DFT results

trigonal Rb2LiAlBr6 in P-3m1 was studied in r²SCAN+rVV10, where its in-plane electron effective mass m*ab equals 0.41 m_0 and its electron effective mass along the c axis equals 1.4 m_0. Experimentally, unstrained GeO2 (P42/mnm) has a volume of 9.23 Å³/atom (diffraction). Within SG4, rutile GeO2 in P42/mnm (+2% uniaxial strain along [001]) is found to have an atomic volume of 9.5 Å^3/atom. Within r²SCAN, hexagonal Sr3NiIn3Ge2 in P-62m is found to have a Ge-site Vzz of -17.8 ×10²¹ V/m², a germanium electric field gradient (EFG) asymmetry parameter of 0.00, a magnitude of e²qQ/h at the Ge site of 84.6 MHz and a max. NQR freq. (Ge) of 14.1 MHz. Within r²SCAN+rVV10, Ga2TeS4 in I4/m (at 600 K) is found to have a 50% quantile of the κL-weighted phonon frequency distribution for a 100 nm grain size of 58 cm⁻¹ and a 90% quantile of the κL-weighted phonon frequency distribution for a 100 nm grain size of 142 cm⁻¹. rhombohedral Ru3Se4 in R-3m was studied in rev-vdW-DF2, where its density equals 7.777 g/cm3, its mean nearest-neighbour (NN) spacing equals 2.463 Å, its lattice constant a equals 3.116 Å, its lattice parameter c equals 47.17 Å and its average Ru-site bond length (6 nearest neighbors) equals 2.617 Å. tetragonal In(001) on top of tetragonal TaMoN(001), coincidence cell 2 was studied in r²SCAN+rVV10, where its W_sep equals 1.26 J m-2, its shortest interatomic distance across the interface equals 2.97 Å and its V_CPD equals 1.50 eV. Within GGA-PBEsol, tetragonal Pd5Sn2 in P4/mmm (remark: without LO-TO splitting) is found to have a highest Γ-point phonon frequency of 220 cm⁻¹. In experiments on Bi2Te2Se (R-3m), the thermal conductivity is 0.013 W/(cm K) (300 K, lattice part, n-type). Within GGA-PBEsol, monoclinic Bi2Te2Se in P21/m is found to have a lowest ω_opt(Γ) (< 0 if imaginary) of 25.62 cm⁻¹, a Tr(κL)/3 at 300 K of 0.782 W/mK and an average κL at 300 K (isotopically pure) of 0.785 W/mK. Within r²SCAN, a Te-for-Br substitution (TeBr) in trigonal CsGeBiBr6 in P312 (1 in 18) is found to have a total magnetization of the cell of 0.999 μB and a maximum site-projected spin moment of 0.419 μB. Within HSE, orthorhombic ordered Hg0.5Zn0.5S in Pna21 (+1% biaxial strain in the (001) plane) is found to have a lowest ω_opt(Γ) (< 0 if imaginary) of 33.17 cm⁻¹. Within PET-OMat-S (machine-learned potential), Ca2N2F in C2/c (-1% biaxial strain in the (001) plane) is found to have a strain energy of 1.025 meV/atom and a mean in-plane stress σ∥ (positive = tensile) of -1.107 GPa. A Li-for-Sr substitution (LiSr) in inverse perovskite Sr3GeO in Pnma (site 8d at 0.22 0.03 0.72) was studied in HSE, where its acceptor ionization energy (0/1−) equals 0.00 eV and its transition level ε(0/1−) measured down from the CBM equals 0.73 eV. trigonal ordered PdTe1.25S0.75 in P3m1 was studied in r²SCAN+rVV10, where its D(E) averaged from about 0.4 eV below to about 0.4 eV above EF equals 0.427 states/eV per atom. Within r²SCAN, monoclinic RbZn(HSeO3)2Br in P2/c (at 300 K) is found to have a lattice contribution to the thermal conductivity of 1.2 W/mK, a κL (isotopically pure) of 1.2 W/mK, a lattice thermal conductivity at a grain size of 100 nm of 1.0 W/mK, a lattice thermal diffusivity αL of 0.66 mm²/s and a CV per unit volume of 1.81 MJ/(m³ K). A Mg-for-Al substitution (MgAl) in tetragonal Al2Sn(BO3)2F2 in I41/amd (in the growth that favours it most) was studied in r²SCAN with HSE06 band edges (remark: further charges may be stable), where its defect formation energy of the 0 charge state for EF at the valence band edge equals 1.78 eV and its defect formation energy of the -1 charge state for EF at the valence band edge equals 3.43 eV. N-type carriers in cubic Rb2TiF6 in Fm-3m was studied in HSE06 + SOC (remark: The electrons are so heavy that they may hop rather than move in bands, which the calculation assumes), where its Seebeck coefficient (1e+18 cm⁻³ doping, 900 K) equals -902 μV K⁻¹, its Seebeck coefficient (1e+19 cm⁻³ doping, 900 K) equals -704 μV K⁻¹, its Seebeck coefficient (1e+20 cm⁻³ doping, 900 K) equals -505 μV K⁻¹ and its Seebeck coefficient (1e+21 cm⁻³ doping, 900 K) equals -305 μV K⁻¹. Within r²SCAN, tetragonal YAu2 in I4/mmm is found to have an EPC constant λ of 0.22, a share of the total EPC constant due to the three lowest-frequency phonon branches of 45 %, a critical temperature for superconductivity of 0.00 K, a Tc^aniso of 0.00 K, a Sommerfeld constant γ including the electron-phonon factor (1 + λ) of 3.0 mJ/(K² mol of formula units) and a spin-summed Fermi-level DOS of 0.34 per eV per atom. Si on Ga's site in luzonite-type In3GaAs4 in P-43m was studied in r²SCAN+rVV10 with HSE06 band edges, where its transition level ε(1+/0) measured from the VBM equals 0.58 eV and its donor ionization energy (1+/0) equals 0.00 eV. YTi4Rh5 in P4/mmm was studied in r²SCAN, where its compression modulus equals 173 GPa. The (20-1) surface of Mg2TeO5 in C2/c was studied in r²SCAN, where its E_surf equals 1.39 J m-2. triclinic BaCr2(P2O7)2 in P-1 (at 300 K) was studied in r²SCAN+U, where its lattice thermal conductivity (κl) along [100] equals 4.4 W/mK, its lattice thermal conductivity along [010] equals 4.2 W/mK and its κ_lat (c axis) equals 4.3 W/mK. La2CoIn in Cmcm was studied in vdW-DF2 (remark: doubtful: it includes the strain energy of another functional's geometry), where its formation energy from the elements equals -0.29 eV atom⁻¹. orthorhombic WIr2Al8(001) in Immm (5.5 Å film) was studied in GGA-PBEsol, where its E_surf equals 2.05 J m-2. RbThReN4 in P21/m was studied in r²SCAN, where its Rb-site Vzz equals -2.92 ×10²¹ V/m², its rubidium electric field gradient (EFG) asymmetry parameter equals 0.84, its magnitude of e²qQ/h at the Rb site equals 9.44 MHz, its max. NQR freq. (Rb) equals 5.24 MHz, its Th-site Vzz equals 31.0 ×10²¹ V/m² and its thorium electric field gradient (EFG) asymmetry parameter equals 0.76.